Calculated properties

[r²SCAN] HfFe5B2 (Immm): energy above hull = 111 meV/atom, cohesive energy = 5.55 eV/atom, states at Fermi level = 0.31 per eV per atom, unenhanced Sommerfeld coefficient = 5.84 mJ/(mol K²), density = 9.01 g/cm³, formation energy with spin-orbit coupling = -0.290 eV/atom
[r²SCAN] Y₂NiPtAl₄ (Amm2): energy above hull = 10 meV/atom, cohesive energy = 4.99 eV/atom, states at Fermi level = 0.35 per eV per atom, unenhanced Sommerfeld coefficient = 6.64 mJ/(mol K²), density = 6.07 g/cm³, formation energy with spin-orbit coupling = -0.868 eV/atom
[r²SCAN] Hf₅MnCo₄ (P4/mmm): energy above hull = 27 meV/atom, cohesive energy = 5.73 eV/atom, states at Fermi level = 0.45 per eV per atom, unenhanced Sommerfeld coefficient = 10.7 mJ/(mol K²), density = 12.44 g/cm³, formation energy with spin-orbit coupling = -0.343 eV/atom
[r²SCAN] ScAu₂Ge (Cmcm): energy above hull = 108 meV/atom, cohesive energy = 4.24 eV/atom, states at Fermi level = 0.36 per eV per atom, unenhanced Sommerfeld coefficient = 3.40 mJ/(mol K²), density = 11.56 g/cm³, formation energy with spin-orbit coupling = -0.569 eV/atom
[r2SCAN+U] CoIrAsO6 (P-31c): isochoric heat capacity (50 K) = 19.8 J/(mol K), isochoric heat capacity (100 K) = 58.5 J/(mol K), isochoric heat capacity (200 K) = 124.2 J/(mol K), isochoric heat capacity (298 K) = 163.8 J/(mol K), isochoric heat capacity (600 K) = 205.2 J/(mol K), isochoric heat capacity (1000 K) = 216.9 J/(mol K)
[r2SCAN, harmonic, at constant volume] RbBa₂La₁₈Cu₃₂Au₆ (R3̄m): harmonic heat capacity at 298 K by r2SCAN = 1434 J/(mol K)
[r2SCAN with the coupling to phonons] B20 NiSi (P2₁3): Sommerfeld coefficient γ in r2SCAN, with any correction for spin-orbit coupling = 1.61 mJ/(mol K²); vs experiment: NiSi (Pnma): Sommerfeld coefficient = 1.73 mJ/(mol K²)
[r²SCAN] NiPdAuIn (Pmmm): energy above hull = 51 meV/atom, cohesive energy = 3.90 eV/atom, states at Fermi level = 0.21 per eV per atom, unenhanced Sommerfeld coefficient = 1.96 mJ/(mol K²), density = 12.73 g/cm³, formation energy with spin-orbit coupling = -0.268 eV/atom
[r2SCAN+rVV10] spinel CaY₂S₄: isochoric heat capacity (50 K) = 38.5 J/(mol K), isochoric heat capacity (100 K) = 95.2 J/(mol K), isochoric heat capacity (200 K) = 145.6 J/(mol K), isochoric heat capacity (298 K) = 160.3 J/(mol K), isochoric heat capacity (600 K) = 170.8 J/(mol K), isochoric heat capacity (1000 K) = 172.9 J/(mol K)
[r²SCAN] Ti₃WCo₂ (P4/mmm): energy above hull = 63 meV/atom, cohesive energy = 5.47 eV/atom, states at Fermi level = 0.71 per eV per atom, unenhanced Sommerfeld coefficient = 10.08 mJ/(mol K²), density = 8.65 g/cm³, formation energy with spin-orbit coupling = -0.223 eV/atom
[r²SCAN] Th₃P₄ (I4̄3d): vibrational entropy (50 K) = 25.2 J/(mol K), vibrational entropy (100 K) = 77.0 J/(mol K), vibrational entropy (200 K) = 165.9 J/(mol K), vibrational entropy (298 K) = 228.2 J/(mol K), vibrational entropy (600 K) = 345.8 J/(mol K), vibrational entropy (1000 K) = 433.3 J/(mol K); vs experiment: standard entropy = 53 cal/(mol K) (single crystal, 298 K)
[r²SCAN] Gd₂SCl₄ (C2/c): vibrational entropy (50 K) = 31.5 J/(mol K), vibrational entropy (100 K) = 91.0 J/(mol K), vibrational entropy (200 K) = 185.5 J/(mol K), vibrational entropy (298 K) = 249.9 J/(mol K), vibrational entropy (600 K) = 368.2 J/(mol K), vibrational entropy (1000 K) = 456.4 J/(mol K)